BaHgO$_2$ [R$\bar{3}$m] by r2SCAN meta-GGA -> bulk modulus 52 GPa
Ag4Cd2SiGeS8 [Pm] by HSE06 hybrid DFT -> calculated band gap 2.06 eV
Mn$_2$CoAl [F$\bar{4}$3m], (110) face by r2SCAN meta-GGA -> surface energy 2.11 J/m2
Cd$_5$SSe$_3$Te [R3m] by HSE06 hybrid DFT -> volume 29.4 Å³/atom
CaCu5-type YCo$_5$(11$\bar{2}$1) with a cubic TaC(100) overlayer by r2SCAN+rVV10 -> work of separation 3.45 J/m², shortest distance across 1.89 Å, contact potential -0.38 eV
RhAl$_7$ [Fm$\bar{3}$m] by r2SCAN meta-GGA -> unscreened plasma energy of free electrons 6.70 eV, lowest plasmon 16.94 eV, plasmonic quality −ε1/ε2 at 633 nm 0.55, sunlight absorbed by an opaque piece 25 %, daylight through a 10 nm film 12 %, mean interband ε2 from 800 to 2500 nm 76
K$_2$PdC$_2$ [P$\bar{3}$m1], mobile electrons by r2SCAN with spin–orbit coupling -> highest power factor over relaxation time (300 K) 10 ×10¹⁰ W/(m K² s), highest power factor over relaxation time (600 K) 28 ×10¹⁰ W/(m K² s), highest power factor over relaxation time (900 K) 46 ×10¹⁰ W/(m K² s)
Zn$_2$InSn$_2$ [P4/mbm] by r2SCAN meta-GGA -> field gradient Vzz (Zn) -2.77 ×10²¹ V/m², field gradient's asymmetry (Zn) 0.31, quadrupole coupling size (Zn) 8.17 MHz, highest NQR line (Zn) 2.41 MHz, field gradient Vzz (In) 6.72 ×10²¹ V/m², field gradient's asymmetry (In) 0.00
mullite-type Bi$_2$Ga$_2$Al$_2$O$_9$ by HSE06 hybrid DFT -> calculated band gap 4.05 eV
Rb$_3$ReO$_4$ [Imm2], lattice fixed to that of Cs$_3$ReO$_4$ by DFT (PBEsol) (remark: doubtful) -> mean electron mass 2.04 m_e
antiperovskite manganese copper nitride [Pm$\bar{3}$m] by r2SCAN meta-GGA -> elastic constant (C11) 283 GPa, elastic constant (C12) 56.2 GPa, elastic constant (C44) 89.8 GPa
CeCu2Cl6 [R3, No. 146] by HSE06 hybrid DFT -> calculated least direct gap 1.75 eV, calculated band gap with spin-orbit coupling 1.52 eV, calculated least direct gap with spin-orbit coupling 1.54 eV
Cu$_6$PNbS$_8$ [P$\bar{4}$m2] by HSE06 hybrid DFT -> calculated smallest direct gap 2.620 eV
SmBrClF [R3m] by r2SCAN+rVV10 -> mean electron mass 1.00 m_e
CdI2-type cobalt bromide by r2SCAN+U+rVV10 -> rms displacement along one axis at 298 K (Co) 0.123 Å, rms displacement along one axis at 298 K (Br) 0.118 Å
Sr$_3$Te$_2$S [P$\bar{3}$m1] by r2SCAN with spin–orbit coupling -> undoped Seebeck coefficient with scattering by density of states (900 K) -108 μV/K
Zr$_2$Ni$_3$Si$_4$ [Cmce] by r2SCAN meta-GGA -> mean interband ε2 from 800 to 2500 nm 33
SrCN$_2$ (strontium cyanamide) [Pnnm] by r2SCAN+rVV10 -> volume 16.1 Å³/atom; vs experiment: SrCN2 (R-3m): volume = 17.12 Å³/atom (293 K, diffraction)
C40 tantalum disilicide by r2SCAN meta-GGA -> resistivity rise at 300 K 0.40 % per K, resistivity at 77 K 3.3 μΩ cm, resistivity of 8nm wire along best of three axes at 300 K 33 μΩ cm, current weighted mean free path at 300 K 8.7 nm, Drude lifetime at 300 K 12 fs, electronic thermal conductivity by Wiedemann Franz at 300 K 25 W/(m K)
TaNb$_2$In [P4/mmm] by r2SCAN meta-GGA -> electrons per atom (filled shells, Ta 5d) 4.0, band centre from the Fermi level (filled shells, Ta 5d) -1.92 eV, electrons per atom (filled shells, Nb 4d) 4.3, band centre from the Fermi level (filled shells, Nb 4d) -2.02 eV, electrons per atom (filled shells, In 5s) 1.0, band centre from the Fermi level (filled shells, In 5s) -6.48 eV
SeO$_2$ (selenium(IV) oxide) [P4$_2$/mbc] by HSE06+D3(BJ) -> calculated band gap 5.02 eV
cubic Lu$_2$O$_3$(110) with an orthorhombic Pd$_7$Se$_4$(010) overlayer by r2SCAN+rVV10 (remark: this method failed a lab check: work of separation) -> work of separation 1.55 J/m²
LaAs$_2$ (lanthanum diarsenide) [P2$_1$/c] by r2SCAN meta-GGA -> density 6.28 g/cm³, energy above competing phases -12 meV/atom, cohesive energy 4.46 eV/atom; vs experiment: LaAs2 (high-temperature LaAs2 type (above 750 C), C2/c): density = 6.389 g/cm³ (B2/b setting, gamma = 135.16 deg, X-ray diffraction)
Eu$_2$BN$_2$Cl [R$\bar{3}$m] by r2SCAN meta-GGA -> field gradient Vzz (Cl) 0.14 ×10²¹ V/m², field gradient's asymmetry (Cl) 0.00, quadrupole coupling size (Cl) 0.269 MHz, highest NQR line (Cl) 0.134 MHz